* LiScP<sub>2</sub>O<sub>7</sub> (P2<sub>1</sub>, monoclinic), at a temperature of 600 K: r2SCAN frequency below which heat is carried in 100 nm grains (50%) 64 cm-1, frequency below which heat is carried in 100 nm grains (90%) 307 cm-1
* TlNiOs2O8 (P-3): HSE06 calculated band gap 0.00 eV
* BaCu<sub>2</sub>GeSe<sub>4</sub> (I222, orthorhombic): r²SCAN+rVV10 shifted to the HSE06 gap calculated onset above band gap 0.97 eV, onset of direct absorption at 10 per μm 2.69 eV, direct absorption at 589 nm 1.4 per μm, efficiency of an ideal solar cell 0.5 μm thick by direct absorption 17.9 %
* Ca3Mn2CmO8 (P4mm): r²SCAN+U site moments (Cm) -6.24 μB
* Rh2AgGe (P4/mmm), P4/mmm order with 67% unlike pairs: HISS+SOC density of states within about 0.4 eV of the Fermi level 0.361 states/eV per atom
* InAl<sub>2</sub>P<sub>3</sub> (Cc, monoclinic), substitutional carbon on the phosphorus site (C<sub>P</sub>), at (0.11, 0.42, 0.37), Wyckoff 4a: r²SCAN with HSE06 band edges transition level above valence band (0/-1) 0.07 eV, transition level below conduction band (0/-1) 2.25 eV
* WPd<sub>2</sub> (I4/mmm, tetragonal): r2SCAN density of states within about 0.2 eV of the Fermi level 0.650 states/eV per atom, mean Fermi velocity 1.978 10⁵ m/s, Drude plasma energy (mean over directions) 2.027 eV, Drude plasma energy (in the basal plane) 2.015 eV, Drude plasma energy (along c) 2.049 eV, resistivity times mean free path, ρλ (along c) 27.69 10⁻¹⁶ Ω m²
* Ca4Si2O7F2 (P21/c), at 300 K: r2SCAN frequency below which heat is carried in 100 nm grains (50%) 63 cm-1, frequency below which heat is carried in 100 nm grains (90%) 357 cm-1
* Nb<sub>4</sub>BeC<sub>2</sub> (Cmcm, orthorhombic): r²SCAN with the coupling to phonons Sommerfeld coefficient γ in r2SCAN, with any correction for spin-orbit coupling 7.77 mJ/(mol K²)
* Ca<sub>3</sub>PtO<sub>6</sub> (R-3, rhombohedral): r2SCAN density 4.93 g/cm³, energy above competing phases 63 meV/atom, cohesive energy 5.05 eV/atom, states at Fermi level 0.56 per eV per atom
* Ca<sub>3</sub>Bi<sub>2</sub>Sb (P6<sub>3</sub>/mcm, hexagonal): r²SCAN+rVV10 reflectance (450 nm) 41 %, reflectance (550 nm) 34 %, reflectance (633 nm) 48 %, reflectance (650 nm) 48 %
* Ba<sub>6</sub>Hf<sub>5</sub>S<sub>16</sub> (I4/mmm, tetragonal), (001)-oriented surface, S termination above Ba, from the bulk band edges: r²SCAN+rVV10 surface ionization energy 4.25 eV
* Sc4NiGe8 (Pmm2): isotropic Eliashberg theory in r²SCAN superconducting temperature by isotropic Eliashberg theory in r2SCAN, with any correction for spin-orbit coupling 0.2 K
* ZrS (P6<sub>3</sub>/mmc, hexagonal): r2SCAN resistivity times mean free path along worst axis 21.2 ×10⁻¹⁶ Ω m²
* Nb3Mn2C (P4132): r2SCAN bulk modulus 167 GPa
* Sc<sub>2</sub>CoPt (P4/mmm, tetragonal): r²SCAN with spin–orbit coupling magnetic anisotropy constant 0.28 MJ/m³, magnetic anisotropy energy 0.12 meV per magnetic atom, spin magnetisation 0.11 T
* MnSn4Te5 (I4), (130) surface, ending in Te over MnSn4Te3, from the bulk band edges: r²SCAN+rVV10 surface ionization energy 4.12 eV
* Sc2ZrAlN (P4/mmm): r2SCAN formation energy -1.13 eV per atom
* TlAg2CoF8 (P2/m): r²SCAN+U calculated band gap 0.89 eV
* SrTi<sub>2</sub>Ir<sub>2</sub> (I4/mmm, tetragonal): r2SCAN states at Fermi level with spin-orbit coupling 0.77 per eV per atom
* Sc5Ni4Ge4Si2 (Immm): r2SCAN formation energy -0.81 eV per atom
* Ca<sub>2</sub>SbI (P3m1, trigonal), in the Ca<sub>2</sub>BiI lattice: PBEsol (remark: without LO-TO splitting) highest zone-center phonon frequency 205 cm⁻¹
* CoSi on ZnO(10-10): r2SCAN interface energy 1.24 J/m²
* Sc4HfPd5 (P4/mmm): r2SCAN states at the Fermi level per eV per atom of its element (Sc 3d) 0.80, states at the Fermi level per eV per atom of its element (Hf 5d) 1.15, states at the Fermi level per eV per atom of its element (Pd 4d) 0.22
* ZrNb<sub>4</sub>Ir<sub>5</sub> (P4/mmm, tetragonal): r2SCAN nearest neighbours (Nb–Ir) 2.77 Å, nearest neighbours (Zr–Ir) 2.88 Å
* AlSbO<sub>4</sub> (P2/c, monoclinic): HSE06 calculated band gap 4.31 eV
* HoHO (F-43m, cubic), conduction-band electrons: r²SCAN with spin–orbit coupling highest power factor over relaxation time (300 K) 23 ×10¹⁰ W/(m K² s), highest power factor over relaxation time (600 K) 74 ×10¹⁰ W/(m K² s), highest power factor over relaxation time (900 K) 130 ×10¹⁰ W/(m K² s)
* MnCo2Al (Fm-3m): MACE-MPA-0 (machine-learned potential) lowest optical phonon at the zone centre (negative if imaginary) 219.3 cm⁻¹
* MgSnSi<sub>2</sub>O<sub>6</sub> (R3, rhombohedral), freestanding sheet, 2L: PBEsol+D3(BJ) (remark: doubtful) surface ionization energy 3.64 eV
* L12 Ni<sub>3</sub>Al, +2% (001) biaxial strain: r2SCAN density of states within about 0.2 eV of the Fermi level 0.607 states/eV per atom, mean Fermi velocity 3.028 10⁵ m/s, spin polarisation near the Fermi level -64.52 %, largest spin moment on one atom 0.349 μB, energy relative to the unstrained cell 5.584 meV/atom, mean in-plane stress, positive in tension 4.018 GPa [measured: unstrained Ni3Al (cubic Cu3Au type (L1_2), Pm-3m): ordered moment 0.075 μB (for Ni, magnetisation)]
* Ga<sub>4</sub>Al<sub>4</sub>TeSe<sub>7</sub> (P3m1, trigonal): r²SCAN+D3(BJ) hole mass (harmonic mean over directions) 0.283 m_e
* NaBS2 (R-3c), interstitial S, in the growth that favours it most: r²SCAN with HSE06 band edges formation energy with Fermi level at valence band top (charge +2) -0.04 eV, formation energy with Fermi level at valence band top (charge +1) 0.30 eV, formation energy with Fermi level at valence band top (charge 0) 0.84 eV, formation energy with Fermi level at valence band top (charge -2) 4.80 eV